First-principles data

YCuS2 [Pnma]
functional: r2SCAN
static dielectric constant: 14.4

perovskite RbUO₃
functional: r2SCAN+U shifted to the HSE06 gap
refractive index at long wavelengths: 2.03
electronic permittivity: 4.13
refractive index at 589 nm: 2.08
Abbe number: 28
onset of direct absorption at 1 per μm: 4.86 eV
computed onset above band gap: 1.13 eV

rock salt barium monoselenide, K_{Ba} defect
functional: r2SCAN+rVV10 with HSE06 band edges
remark: further charges may be stable
zero phonon line (electron capture at charge 0): 2.45 eV
relaxation energy (electron capture at charge 0): 0.33 eV
mean phonon energy (electron capture at charge 0): 16 meV
lower bound on the Huang Rhys factor (electron capture at charge 0): 20.8
classical barrier to nonradiative capture (electron capture at charge 0): 3.43 eV
emission peak if radiative (electron capture at charge 0): 2.12 eV

FeAsSe [P2₁/c], calculated at 600 K
functional: r2SCAN
cubic forces at classical thermal displacements percent of harmonic: 17
four phonon percent of heat carrying phonons scattering: 7
tunnelling percent of conductivity: 2

CH₃NH₃AsO₂·H₂O [P2₁]
functional: r2SCAN+rVV10
distance to the next valence band: 0.76 eV

Mg4ZnO5 [C2/m], Zn vacancy, in the growth that favours it most
functional: r2SCAN with HSE06 band edges
remark: further charges may be stable
formation energy with Fermi level at valence band top (charge +2): 4.19 eV
formation energy with Fermi level at valence band top (charge -1): 4.55 eV
formation energy with Fermi level at valence band top (charge -2): 6.05 eV

cesium samarium oxide (CsSmO₂) [P6₃/mmc]
functional: r2SCAN
volume: 19.5 Å³ per atom
measured: volume 19.49 Å³/atom (diffraction)

PoBiBr [P3m1]
functional: rev-vdW-DF2
bulk modulus: 25 GPa

bismuth magnesium iron oxide (Bi₂MgFeO₆) [R3]
functional: HSE06
computed least direct gap: 1.20 eV
computed band gap with spin-orbit coupling: 1.04 eV

haydeeite (Cu₃Mg(OH)₆Cl₂)
functional: LDA
computed band gap: 0.40 eV

rubidium yttrium plutonium oxide (Rb₂YPuO₄) [P2/m]
functional: r2SCAN shifted to the HSE06 gap
refractive index at long wavelengths: 1.94
electronic permittivity: 3.76
refractive index at 589 nm: 2.05
birefringence at long wavelengths: 0.132
birefringence at 589 nm: 0.185
onset of direct absorption at 1 per μm: 2.40 eV

P-3m1 La2O3(0001) on R-3m SnSb2Te4(0001)
functional: r2SCAN+rVV10 with HSE06 band edges
valence offset (film less substrate): -2.15 eV
conduction offset (film less substrate): 2.91 eV

LuNiSb(110)/magnesium heptaboride (011) interface
functional: r2SCAN+rVV10
work of separation: 2.59 J/m²
shortest distance across: 2.05 Å
interface dipole: -1.15 eV

scandium molybdenum nitride (ScMoN₃) [Cmcm], lattice parameters set to YMoN₃ values
functional: TASK
computed band gap: 1.00 eV

trichromium silicide/silicon(110) stack, with segregated N
functional: r2SCAN
interface energy: 1.13 J/m²

silver thioaluminate [P3m1]
functional: PBEsol
lowest optical phonon at the zone centre (negative if imaginary): 46.61 cm⁻¹